Computed values

AlCo3Zr2 [P63/mmc] by r2SCAN+SOC -> magnetic polarization J (spin only) 0.15 T
Ni3In [Pm-3m] by r2SCAN+SOC -> magnetic polarization J (spin only) 0.20 T
GaRu3Sc2 [R-3m] by r2SCAN+SOC -> magnetic polarization J (spin only) 0.22 T
AuCr2Te4 [Fd-3m] by r2SCAN+SOC -> magnetic polarization J (spin only) 0.35 T
FeGa2NiRh4 [P4/mmm] by r2SCAN+SOC -> magnetic polarization J (spin only) 0.71 T
VFePd4 [Pmmm] by r2SCAN+SOC -> magnetic polarization J (spin only) 0.29 T
CoMn4V3 [P4/mmm] by r2SCAN+SOC -> magnetic polarization J (spin only) 0.61 T
AlCrO6V2 [R3] by r2SCAN+SOC -> magnetic polarization J (spin only) 0.12 T
FePt2Rh3 [P4/mmm] by r2SCAN+SOC -> magnetic polarization J (spin only) 0.16 T
FeNi5Pt6 [Cmmm] by r2SCAN+SOC -> magnetic polarization J (spin only) 0.75 T
CrSe8V4 [F-43m] by r2SCAN+SOC -> magnetic polarization J (spin only) 0.42 T
CoLa2Ni3P4 [P-4m2] by r2SCAN+SOC -> magnetic polarization J (spin only) 0.12 T
AlMn2V [P4/mmm] by r2SCAN+SOC -> magnetic polarization J (spin only) 0.84 T; vs observed: AlMn2V (Fm-3m): saturation moment per atom 0.475 μB (4.2 K, magnetisation)
MnIrZn2 [I4/mmm] by r2SCAN+SOC -> magnetic polarization J (spin only) 0.90 T
Fe14CoIr [Cmmm] by r2SCAN+SOC -> magnetic polarization J (spin only) 2.44 T
Co4InTi3 [R-3m] by r2SCAN+SOC -> magnetic polarization J (spin only) 0.32 T
AlRu3Y2 [P63/mmc] by r2SCAN+SOC -> magnetic polarization J (spin only) 0.23 T
InSe8V4 [F-43m] by r2SCAN+SOC -> magnetic polarization J (spin only) 0.28 T
CuNi12Pt3 [P4/mmm] by r2SCAN+SOC -> magnetic polarization J (spin only) 0.64 T
F4GdNa [I41/amd] by r2SCAN+SOC -> magnetic polarization J (spin only) 1.00 T
Ni6Rh2Zn [C2/m] by r2SCAN+SOC -> magnetic polarization J (spin only) 0.64 T